- SbAs$_{3}$S$_{2}$Se$_{4}$ (Cm): PET-OMat-S+D3(BJ) (machine-learned potential) (remark: doubtful: the cell and its end members may not have kept one structure) energy of mixing from Sb2SSe2 and As2SSe2 in the R-3m structure 9.607 meV/atom
- PbTiTeO$_{6}$ (P$\bar{3}$1c): r2SCAN volume 14.1 Å³/atom
- Ca$_{3}$La$_{2}$Ag$_{3}$TiF$_{18}$ (P1): PBE0 density 5.13 g/cm³, energy above competing phases 106 meV/atom
- Ti4C2S (Cmcm): r2SCAN states at the Fermi level 0.55 per eV per atom
- Zr$_{4}$Rh$_{3}$Au (Imm2): r2SCAN interband ε2 (3 eV) 16, interband ε2 (5 eV) 10
- Ru$_{2}$TiGe (Fm$\bar{3}$m): vdW-DF2 lattice constant a 6.223 Å; vs observed: a = 6.034 Å (polycrystal, 300 K, powder X-ray diffraction)
- CrMn$_{2}$Co (P4/mmm): r2SCAN resistivity times mean free path along worst axis 70.7 ×10⁻¹⁶ Ω m², spin polarisation of current 85 %
- MgPtMoO$_{6}$ (P2$_{1}$/m): r2SCAN net moment 0.00 μB/atom
- Pb$_{2}$Zn$_{3}$Se$_{4}$Te (R3m): optB88-vdW (remark: doubtful: it includes the strain energy of another functional's geometry) energy of formation -0.49 eV/atom
- YSn2 (Cmcm): r2SCAN vibrational free energy (50 K) 20 meV/atom, vibrational free energy (100 K) 13 meV/atom, vibrational free energy (200 K) -14 meV/atom, vibrational free energy (298 K) -52 meV/atom, vibrational free energy (600 K) -215 meV/atom, vibrational free energy (1000 K) -491 meV/atom
- Bi2(SO4)(TeO3)2 (C2/c), C on O's site, site 8f at 0.2 0.39 0.01: r2SCAN with HSE06 band edges (remark: further charges may be stable) unpaired electrons (charge +4) 0.00, unpaired electrons (charge +3) 1, unpaired electrons (charge +2) 0.00, unpaired electrons (charge -2) 0.00
- ordered CdSiAs$_{1.5}$P$_{0.5}$ (101) surface (C2), terminated by As over Cd$_{2}$Si$_{2}$AsP: r2SCAN surface energy 0.69 J/m2
- MgCdInAsSe2 (R3m), (11-26) surface: r2SCAN surface energy 0.51 J/m2
- NaLiIrF6 (P-31c): r2SCAN energy above hull 11 meV/atom, cohesive energy 4.04 eV/atom, density 4.91 g/cm³, formation energy with spin-orbit coupling -2.394 eV/atom, cohesive energy with spin-orbit coupling 3.98 eV/atom
- ferric vanadate (P$\bar{1}$): r2SCAN+U+rVV10 shear modulus 49.9 GPa, Young's modulus 127 GPa, Poisson ratio 0.27, density 4.06 g/cm³, hydrostatic bulk modulus 86.2 GPa, universal anisotropy index 0.62; vs observed: FeVO4 (phase not stated): density 3.65 g/cm³ (crystalline phase); FeVO4 (P2/c): bulk modulus 174 GPa (high-pressure powder XRD)
- Y$_{2}$AlCrO$_{6}$ (P2$_{1}$/c): r2SCAN+U field gradient Vzz (Y) -7.10 ×10²¹ V/m², field gradient's asymmetry (Y) 0.02, field gradient Vzz (Al) 0.42 ×10²¹ V/m², field gradient's asymmetry (Al) 0.75, quadrupole coupling size (Al) 1.48 MHz, highest NQR line (Al) 0.409 MHz